formula, symmetry, system, theory, remark, result, experiment
Tl6LuLi, Fm-3m, -, r2SCAN, -, calculated VBM–CBM gap 0.00 eV, -
Pd3S4Cl2, C2/m, -, r2SCAN, -, formation energy per atom -0.45 eV atom⁻¹, -
rutile MgF2, P4_2/mnm, -, PBE+D3(BJ), -, hole conductivity effective mass (directional harmonic mean) 3.008 m0, -
FeAsCl, Pmn21, at 7.5 GPa, revPBE, -, calculated VBM–CBM gap 0.48 eV, -
B3N2As, I-4m2, "-3% uniaxial strain along [100], other dimensions held", PBEsol, doubtful: the gap is so narrow that the bands may be crossed or inverted, calculated minimum direct energy gap 0.385 eV, -
"MoSe2 containing 10^20.7 Nb atoms/cm³, grown at 900 °C and anion richness 0.65 (0 = anion-poor, 1 = anion-rich)", -, -, VASP (PBEsol with hybrid band edges), -, decimal logarithm of the hole number density per cubic centimetre 20.70; log10 of the solid solubility limit in atoms/cm³ 20.56; dopant supersaturation 0.0788 eV, -
InCuO2, R3m, at 1.5 GPa, PBE, -, cell volume per atom 13.9 Å^3/atom, InCuO2 (R-3m) at ambient pressure: volume = 13.60 Å³/atom (diffraction)
In2AsN, P-4m2, -, PBEsol, -, G_Hill 26.15 GPa; Young's modulus (Voigt–Reuss–Hill average) 70.99 GPa; maximum phonon frequency at Γ (simulation cell) 430.4 cm^-1; enthalpy of mixing ΔH_mix from the F-43m end members InAs and InN 198.0 meV atom⁻¹; ν (Hill average) 0.357; longitudinal sound velocity vl (polycrystalline) 4.339 km/s, -
LaLuCu2O4, C2/m, -, PBE, -, electron effective mass m* 0.72 m0, -
IrLaP, I4_1md, -, "PET-MAD, quasi-harmonic to first order (on a structure that the potential relaxed and DFT didn't)", -, "αL (directional avg., 300 K, ML potential) 10.2 10⁻⁶/K; average linear CTE (300–1000 K, MLIP) 10.6 10⁻⁶/K; average Grüneisen parameter at room temperature from a machine-learning potential 1.97; a-axis CTE at room temperature (MLIP) 9.2 10⁻⁶/K; linear thermal expansion coefficient along the b axis at room temperature from a machine-learned potential 9.2 10⁻⁶/K; αc (300 K, MLIP) 12.2 10⁻⁶/K", -
CuMn2RbSb2, I4/mmm, -, r2SCAN+rVV10, -, cell volume per atom 27.9 Å^3/atom, -
UCaO4, R-3m, element: O, "r2SCAN, initial state alone", -, mean initial-state O 1s core-level binding energy 526.47 eV; site-to-site spread (max − min) of O 1s binding energies in the initial-state approximation 0.20 eV, -